First-principles data

orthorhombic Ge2PtYb [No. 71] by r2SCAN => energy above the ground-state hull 0.0 meV atom⁻¹, E_coh per atom 4.72 eV atom⁻¹, DOS at the Fermi level 0.53 per eV per atom, unenhanced Sommerfeld coefficient γ 5.00 mJ/(mol K²), crystallographic density Dx 11.05 g cm⁻³, SOC-corrected formation energy -0.856 eV atom⁻¹
orthorhombic Al2Ir2NiTi3Zn [No. 38] by r2SCAN => energy above the ground-state hull 26 meV atom⁻¹, E_coh per atom 5.39 eV atom⁻¹, DOS at the Fermi level 0.50 per eV per atom, unenhanced Sommerfeld coefficient γ 10.71 mJ/(mol K²), crystallographic density Dx 8.94 g cm⁻³, SOC-corrected formation energy -0.766 eV atom⁻¹
mullite-type Al4Bi2O9 by r2SCAN => molar heat capacity at constant volume at 50 K 36 J/(mol K), molar heat capacity at constant volume at 100 K 90 J/(mol K), molar heat capacity at constant volume at 200 K 196 J/(mol K), molar heat capacity at constant volume at 298 K 262 J/(mol K), molar heat capacity at constant volume at 600 K 338 J/(mol K), molar heat capacity at constant volume at 1000 K 360 J/(mol K)
tetragonal N5Nb4 [No. 87] by PBEsol+DMFT => electronic specific heat coefficient Cel/T 4.419 mJ/(mol K²)
monoclinic C3Nb2S3Zr4 [No. 15] by r2SCAN => energy above the ground-state hull 20 meV atom⁻¹, E_coh per atom 6.96 eV atom⁻¹, DOS at the Fermi level 0.37 per eV per atom, unenhanced Sommerfeld coefficient γ 10.4 mJ/(mol K²), crystallographic density Dx 6.35 g cm⁻³
amorphous La0.36Si0.34Al0.3O1.32N0.23 by r2SCAN+rVV10 (remark: a learned potential made the glass) => lattice vibrational entropy at 300 K 2.16 k_B per atom, vibrational zero-point energy 82.5 meV atom⁻¹
cubic Cu2ZnZr [No. 225] by r2SCAN => molar heat capacity at constant volume at 50 K 32.4 J/(mol K), molar heat capacity at constant volume at 100 K 68.4 J/(mol K), molar heat capacity at constant volume at 200 K 90.0 J/(mol K), molar heat capacity at constant volume at 298 K 95.2 J/(mol K), molar heat capacity at constant volume at 600 K 98.8 J/(mol K), molar heat capacity at constant volume at 1000 K 99.2 J/(mol K)
MgGa [P4/mmm] by r2SCAN => energy above the ground-state hull 46 meV atom⁻¹, E_coh per atom 2.40 eV atom⁻¹, DOS at the Fermi level 0.31 per eV per atom, unenhanced Sommerfeld coefficient γ 1.48 mJ/(mol K²), crystallographic density Dx 4.24 g cm⁻³
monoclinic Ba3Ge2Zn2 [No. 12] by r2SCAN => energy above the ground-state hull 88 meV atom⁻¹, E_coh per atom 2.88 eV atom⁻¹, DOS at the Fermi level 0.51 per eV per atom, unenhanced Sommerfeld coefficient γ 8.47 mJ/(mol K²), crystallographic density Dx 5.23 g cm⁻³
B2 RuAl [Pm-3m], element: Ru by r2SCAN, harmonic, at constant volume => constant-volume heat capacity at 298 K (r2SCAN, harmonic approximation) 44.2 J/(mol K)
B2 RhTi [No. 221] by PBEsol+DMFT => electronic specific heat coefficient Cel/T 7.960 mJ/(mol K²); vs measured: RhTi (phase not stated): Sommerfeld coefficient 4.92 mJ/(mol K²) (low-temperature specific heat)
monoclinic AuCa2Ga [No. 11] by r2SCAN => energy above the ground-state hull 43 meV atom⁻¹, E_coh per atom 3.26 eV atom⁻¹, DOS at the Fermi level 0.69 per eV per atom, unenhanced Sommerfeld coefficient γ 6.48 mJ/(mol K²), crystallographic density Dx 5.55 g cm⁻³, SOC-corrected formation energy -0.663 eV atom⁻¹
tetragonal Co8Ir [No. 139], pressure: 8 GPa by PBEsol+DMFT => electronic specific heat coefficient Cel/T 75.105 mJ/(mol K²)
cubic AlFe2Hf [No. 225], +1% uniaxial strain parallel to [110] by PBEsol+DMFT => electronic specific heat coefficient Cel/T 25.824 mJ/(mol K²)
orthorhombic B4Mn [No. 71] by PBEsol+DMFT => electronic specific heat coefficient Cel/T 10.545 mJ/(mol K²)
L12 Rh3Sc by r2SCAN => energy above the ground-state hull 0.0 meV atom⁻¹, E_coh per atom 5.73 eV atom⁻¹, DOS at the Fermi level 0.87 per eV per atom, unenhanced Sommerfeld coefficient γ 8.16 mJ/(mol K²), crystallographic density Dx 9.93 g cm⁻³
tetragonal Ru3Ta [No. 139] by r2SCAN => energy above the ground-state hull 83 meV atom⁻¹, E_coh per atom 6.90 eV atom⁻¹, DOS at the Fermi level 0.98 per eV per atom, unenhanced Sommerfeld coefficient γ 9.20 mJ/(mol K²), crystallographic density Dx 13.81 g cm⁻³, SOC-corrected formation energy -0.188 eV atom⁻¹
YRh2Ge2 [I4/mmm] by r2SCAN => energy above the ground-state hull 0.0 meV atom⁻¹, E_coh per atom 5.51 eV atom⁻¹, DOS at the Fermi level 0.48 per eV per atom, unenhanced Sommerfeld coefficient γ 5.65 mJ/(mol K²), crystallographic density Dx 8.40 g cm⁻³
Ta2MoFe [Fm-3m] by r2SCAN => energy above the ground-state hull 56 meV atom⁻¹, E_coh per atom 6.64 eV atom⁻¹, DOS at the Fermi level 0.38 per eV per atom, unenhanced Sommerfeld coefficient γ 3.56 mJ/(mol K²), crystallographic density Dx 13.81 g cm⁻³, SOC-corrected formation energy -0.099 eV atom⁻¹
orthorhombic BaN3NbSn [No. 33] by PET-MAD, harmonic, at constant volume, on a structure that the potential relaxed and DFT didn't => harmonic vibrational heat capacity at T = 298 K using a machine-learning force field (MLFF) 120.0 J/(mol K)
tetragonal MgPd9Sn2 [No. 123] by r2SCAN => energy above the ground-state hull 11 meV atom⁻¹, E_coh per atom 4.24 eV atom⁻¹, DOS at the Fermi level 0.63 per eV per atom, unenhanced Sommerfeld coefficient γ 17.8 mJ/(mol K²), crystallographic density Dx 10.71 g cm⁻³, SOC-corrected formation energy -0.475 eV atom⁻¹
HfCu8Au3 [R3m] by r2SCAN => energy above the ground-state hull 57 meV atom⁻¹, E_coh per atom 4.09 eV atom⁻¹, DOS at the Fermi level 0.33 per eV per atom, unenhanced Sommerfeld coefficient γ 9.4 mJ/(mol K²), crystallographic density Dx 12.99 g cm⁻³, SOC-corrected formation energy -0.118 eV atom⁻¹
Y2Au2Zn3 [C2/m] by r2SCAN => energy above the ground-state hull 30 meV atom⁻¹, E_coh per atom 3.42 eV atom⁻¹, DOS at the Fermi level 0.45 per eV per atom, unenhanced Sommerfeld coefficient γ 7.35 mJ/(mol K²), crystallographic density Dx 9.32 g cm⁻³, SOC-corrected formation energy -0.655 eV atom⁻¹
amorphous Te79Se21 (at.%) by r2SCAN+rVV10 (remark: a learned potential made the glass) => lattice vibrational entropy at 300 K 6.09 k_B per atom, vibrational zero-point energy 17.2 meV atom⁻¹
tetragonal GeNi2SiSr2 [No. 99] by PBEsol+DMFT => electronic specific heat coefficient Cel/T 10.356 mJ/(mol K²)
tetragonal AsLa5Ni2 [No. 140] by r2SCAN => energy above the ground-state hull 75 meV atom⁻¹, E_coh per atom 4.52 eV atom⁻¹, DOS at the Fermi level 0.99 per eV per atom, unenhanced Sommerfeld coefficient γ 18.72 mJ/(mol K²), crystallographic density Dx 6.94 g cm⁻³
amorphous B68H32 at 1.469 g/cm³ by r2SCAN+rVV10 (remark: a learned potential made the glass) => lattice vibrational entropy at 300 K 0.775 k_B per atom, vibrational zero-point energy 166 meV atom⁻¹
trigonal Se3TeVW [No. 156], fixed NbWSe3Te cell by PBEsol+DMFT => electronic specific heat coefficient Cel/T 20.970 mJ/(mol K²)
BaNi3As2 [C2/m] by r2SCAN => energy above the ground-state hull 53 meV atom⁻¹, E_coh per atom 4.21 eV atom⁻¹, DOS at the Fermi level 0.79 per eV per atom, unenhanced Sommerfeld coefficient γ 11.22 mJ/(mol K²), crystallographic density Dx 7.14 g cm⁻³
Sc12GaAl3 [P4/mmm] by r2SCAN => energy above the ground-state hull 40 meV atom⁻¹, E_coh per atom 4.15 eV atom⁻¹, DOS at the Fermi level 0.75 per eV per atom, unenhanced Sommerfeld coefficient γ 28.3 mJ/(mol K²), crystallographic density Dx 3.30 g cm⁻³
trigonal CaCo2O6 [No. 162], +2.25% uniaxial strain parallel to [11-20] by PBEsol+DMFT => electronic specific heat coefficient Cel/T 88.641 mJ/(mol K²)
1T-NbTe2 by PBEsol+DMFT at 600 K with a fixed double counting, paramagnetic => DMFT-calculated electronic gap of the paramagnet 0.0 eV, mass enhancement m*/m from DFT+DMFT 1.14, DMFT electronic specific heat coefficient per formula unit 5.9 mJ/(mol K²), instantaneous local moment from dynamical mean-field theory 1.773 μB, local magnetic moment at long times in dynamical mean-field theory 0.23 μB; vs measured: NbTe2 (C2/m): band gap 0 eV (a metal, no gap), Sommerfeld coefficient 3 mJ/(mol K²)